DFT results

PBEsol run on MgFePd₆ (P4/mmm) finished: unit cell dimension a = 3.866 Å, cell length c = 7.709 Å, ρ_calc = 10.36 g cm⁻³, mean distance to the closest neighbouring atom = 2.696 Å, min. Pd–1NN distance = 2.683 Å, distance from palladium to the furthest atom in its first coordination sphere = 2.777 Å
r2SCAN run on Nb₂V₃Mo (R-3m), -2% biaxial strain in the (0001) plane finished: unit cell dimension a = 5.021 Å, cell length c = 12.61 Å, ρ_calc = 7.862 g cm⁻³, mean distance to the closest neighbouring atom = 2.663 Å, min. Nb–1NN distance = 2.947 Å, distance from niobium to the furthest atom in its first coordination sphere = 3.144 Å
r2SCAN run on HfZrTiNi₄As₃P (Pm), -1% biaxial strain in the (001) plane finished: unit cell dimension a = 6.204 Å, length of lattice vector b = 3.671 Å, cell length c = 7.186 Å, ρ_calc = 8.199 g cm⁻³, mean distance to the closest neighbouring atom = 2.413 Å, min. As–1NN distance = 2.339 Å
PBEsol run on Na₂AuBi (Cmcm) finished: unit cell dimension a = 9.459 Å, length of lattice vector b = 7.600 Å, cell length c = 5.814 Å, ρ_calc = 7.182 g cm⁻³, mean distance to the closest neighbouring atom = 2.979 Å [measured: a = 9.447 Å (single crystal, single-crystal X-ray diffraction, on the paper's own axes)]
r²SCAN+D3 run on wolframite-type MnMoO₄ (P2/c) (remark: D3 may have made this false) finished: unit cell dimension a = 4.719 Å, length of lattice vector b = 5.697 Å, cell length c = 4.932 Å, angle between the a and c axes = 90.54 deg
PBEsol run on Y₆FeBi₂ (P-62m) finished: unit cell dimension a = 8.237 Å, cell length c = 4.116 Å, ρ_calc = 6.915 g cm⁻³, mean distance to the closest neighbouring atom = 3.054 Å
PBEsol run on Zn2GeSiAs4 (I-4) finished: unit cell dimension a = 5.628 Å, cell length c = 11.06 Å, ρ_calc = 5.033 g cm⁻³, mean distance to the closest neighbouring atom = 2.398 Å, average distance from Zn to its 4 nearest neighbors = 2.439 Å
r2SCAN run on InAl4N5 (R-3m), -0.8% biaxial strain in the (0001) plane finished: unit cell dimension a = 2.918 Å, cell length c = 36.48 Å, ρ_calc = 5.422 g cm⁻³, mean distance to the closest neighbouring atom = 2.054 Å, min. In–1NN distance = 2.246 Å, distance from indium to the furthest atom in its first coordination sphere = 2.246 Å
PBEsol run on Sc₅Pb₃ (P6₃/mcm) finished: unit cell dimension a = 8.446 Å, cell length c = 6.103 Å [measured: a = 8.467, c = 6.158 Å (diffraction)]